Calculated properties

With r²SCAN+rVV10, we obtain for Ag2MgAsSe4 in No. 82 an Ag 4d electron count per atom (filled states) of 9.8, a normalized first moment of the occupied Ag 4d projected density of states about E_F of -3.90 eV, an As 4s electron count per atom (filled states) of 1.8, a normalized first moment of the occupied As 4s projected density of states about E_F of -11.75 eV, an As 4p electron count per atom (filled states) of 2.7 and a Se 4p electron count per atom (filled states) of 4.8.

Calculations on Np6PuO12 in No. 2 with r²SCAN+U yield a Fermi-level DOS projected onto Np 6d orbitals (per eV per Np atom) of 0.023, a Fermi-level DOS projected onto Np 5f orbitals (per eV per Np atom) of 1.21, a Fermi-level DOS projected onto Pu 6d orbitals (per eV per Pu atom) of 0.018, a Fermi-level DOS projected onto Pu 5f orbitals (per eV per Pu atom) of 0.66 and a Fermi-level DOS projected onto O 2p orbitals (per eV per O atom) of 0.069.

With DFT (r2SCAN), we obtain for V6CoIr5 in C2/m a resistivity × MFP, worst axis of 42.5 ×10⁻¹⁶ Ω m² and a degree of spin polarization of the current of 0.0 %.

Calculations on ScFeSi in No. 139 with DFT (r2SCAN) yield an imaginary part of the interband dielectric function at 3 eV of 12 and an imaginary part of the interband dielectric function at 5 eV of 7.8.

With MS2, we obtain for honeycomb sodium iridate a μ_spin(Ir) of 0.46 μB. Experiment gives it an ordered moment of 0.22 μB (single crystal, for Ir, single-crystal neutron diffraction).

With GLLB-SC, we obtain for alpha-B in R-3m (+2.4% biaxial strain in the (11-20) plane) a computed smallest direct gap of 2.402 eV. Measurements on B (amorphous) find a smallest direct gap of 1.38 eV (film, from spectral dependence of imaginary permittivity, optical constants).

With DFT (r2SCAN), we obtain for Tm6ReO12 in No. 148 a μ_net without 4f moments of 1 μB per formula unit and a magnetization excluding 4f moments of 0.048 T.

Calculations on Y3Zn9Ge2 in No. 71 with DFT (r2SCAN) yield an E_f of -0.4 eV atom⁻¹.

Calculations on positive charge carriers (holes) in YIn3S6 in No. 11 with r²SCAN + SOC yield an absolute Seebeck coefficient S(T = 600 K) at doping level N = 1e+18 cm⁻³ of 675 uV/K, an absolute Seebeck coefficient S(T = 600 K) at doping level N = 1e+19 cm⁻³ of 477 uV/K, an absolute Seebeck coefficient S(T = 600 K) at doping level N = 1e+20 cm⁻³ of 279 uV/K and an absolute Seebeck coefficient S(T = 600 K) at doping level N = 1e+21 cm⁻³ of 84 uV/K.

With DFT (r2SCAN), we obtain for RhAu2Zn2 in No. 65 an unscreened Drude plasma frequency ħω_p of 5.87 eV, a minimum Drude plasma frequency over polarization directions of 5.47 eV, a −ε′/ε″ (633 nm) of 0.65, a solar absorptance at zero transmittance of 34 %, a fraction of daylight transmitted by a 10-nm-thick film of 31 % and a hyperbolic bandwidth of 0.00 eV.

Calculations on a Na substitutional on Sc in AlB2-type ScB2 (1 of 8 replaced) with DFT-LDA yield a density of states within about 0.4 eV of the Fermi energy of 0.259 states/eV per atom.

With HSE03, we obtain for TaWInC in No. 187 a volume of 15 Å³ per atom.

With DFT (r2SCAN), we obtain for antiperovskite Ca3SnO a ρ of 3.79 g/cm^3, a ΔE vs. competing phases of -60 meV/atom and a cohesion energy of 4.28 eV atom⁻¹.

Calculations on Nb12Sn3Te in No. 47 with DFT (r2SCAN) yield a DOS at the Fermi level (SOC included) of 1.05 per eV per atom.

With DFT (r2SCAN), we obtain for Y3HfZn4 in No. 123 an E_f of -0.3 eV atom⁻¹.

Calculations on Li6Mg in R-3 with DFT (r2SCAN) yield an E_f of 0.0 eV atom⁻¹.

Calculations on V8Mo4Cr in No. 12 with DFT (r2SCAN) yield a reflectivity (450 nm) of 57 %, a reflectivity (550 nm) of 60 %, a reflectivity (633 nm) of 61 % and a reflectivity (650 nm) of 61 %.

Calculations on MgRuSbO6 in No. 102 with DFT (r2SCAN) yield a max. atomic-sphere spin moment m_s of 1.56 μB and a relative energy of the lowest-lying non-altermagnetic spin structure (lowest altermagnet taken as zero) of -13 meV per magnetic atom.

With DFT (r2SCAN), we obtain for La2Cu4Ge3Si in No. 115 a La 5d electron count per atom (filled states) of 2.3, a normalized first moment of the occupied La 5d projected density of states about E_F of -2.72 eV, a La 4f electron count per atom (filled states) of 0.2, a normalized first moment of the occupied La 4f projected density of states about E_F of -1.88 eV, a Cu 3d electron count per atom (filled states) of 9.7 and a normalized first moment of the occupied Cu 3d projected density of states about E_F of -3.47 eV.

Calculations on Ba3Ag2Sn4 in No. 12 with DFT (r2SCAN) yield a C_abs/V of a small sphere in water (400–700 nm) of 16 μm²/μm³ and a C_abs/V of a small sphere in water (700–1350 nm) of 5.9 μm²/μm³.

With DFT (r2SCAN), we obtain for Ca3Mg7Ga4 in No. 12 an E_f of -0.3 eV atom⁻¹.

With r²SCAN with HSE06 band edges, we obtain for N on O's site in Mg6CdZnO8 in P4/mmm (site 2f at 0 0.5 0) an emission linewidth at room temperature for electron capture by the 0 charge state of 0.55 eV.

Calculations on Zr3Cu in Imm2 with DFT (r2SCAN) yield an unscreened Drude plasma frequency ħω_p of 3.34 eV, a minimum Drude plasma frequency over polarization directions of 2.75 eV, an energy of the lowest-lying plasmon of 14.90 eV, a −ε′/ε″ (633 nm) of 0.15, a solar absorptance at zero transmittance of 38 % and a fraction of daylight transmitted by a 10-nm-thick film of 21 %.

Calculations on FeCo2Ni in No. 123 with DFT (r2SCAN) yield a computed E_gap of 0.0 eV.